Calculated properties

r2SCAN shifted to the HSE06 gap run on orthorhombic BaZn(TeO3)Cl2 in Pnma finished: refractive index at long wavelengths = 1.81, electronic permittivity = 3.29, refractive index at 589 nm = 1.85, birefringence at long wavelengths = 0.021, birefringence at 589 nm = 0.025, Abbe number = 35
non-SCC DFTB (tight binding) run on trigonal SiC in P3m1, uniaxial strain ∥ [11-20]: -1.5% finished: volume = 10 Å³/atom; vs experimental value: unstrained SiC (R3m): volume 10.33 Å³/atom (diffraction)
r2SCAN meta-GGA run on amorphous Al2O3–crystalline Ta3TiN4 interface (remark: a learned potential made the glass) finished: work function of the parted electrode = 4.987 eV, unrelaxed work of separation = 0.972 J/m²
WC run on trigonal Hg2Zn6S7Se in P3m1 finished: hole mass (harmonic mean over directions) = 0.471 m_e